DFT results

trigonal LiCdScF6 [P-31c] by r²SCAN => atomic volume 12.2 Å³/atom
zinc-blende ZnS by PBEsol => atomic volume 19.2 Å³/atom; vs measured: volume = 20.51 Å³/atom (diffraction)
cubic SrF2 [Fm-3m] by PBEsol => atomic volume 16.0 Å³/atom; vs measured: volume = 16.26 Å³/atom (diffraction)
cubic ordered Hf0.25Zr0.75 [Pm-3m] by r²SCAN+rVV10 => atomic volume 22.9 Å³/atom
beta-K2SO4-type Cs2ZnCl4 by r²SCAN => atomic volume 33.6 Å³/atom
orthorhombic SnPH2I [Immm] by optB86b-vdW => atomic volume 24.4 Å³/atom
A15 Ta3Au by r²SCAN => atomic volume 17.7 Å³/atom; vs measured: volume = 17.78 Å³/atom (diffraction)
orthorhombic AlMo [Cmmm] by r²SCAN => atomic volume 15.1 Å³/atom
hexagonal HfTaN2 [P63/mmc] by r²SCAN => atomic volume 11.1 Å³/atom
hexagonal RaBa [P-6m2] by r²SCAN => atomic volume 69.6 Å³/atom
tetragonal Mo2N [P42/mnm] by PET-OMat-S (machine-learned potential) => atomic volume 12.5 Å³/atom; vs measured: Mo2N (I41/amd): volume = 11.76 Å³/atom (diffraction)
tetragonal YPd2Si2 [I4/mmm] by PBEsol => atomic volume 16.6 Å³/atom
orthorhombic Mn3Pd11 [Cmmm] by PBE => atomic volume 15.1 Å³/atom
trigonal HfWCN [P3m1] by PBE => atomic volume 11.3 Å³/atom
CuPt-ordered In0.5Al0.5P [R3m] by PET-MAD-S 1.6 (machine-learned potential) => atomic volume 23.0 Å³/atom
rhombohedral FeIn2Se4 [R3m] by r²SCAN+rVV10 => atomic volume 26.0 Å³/atom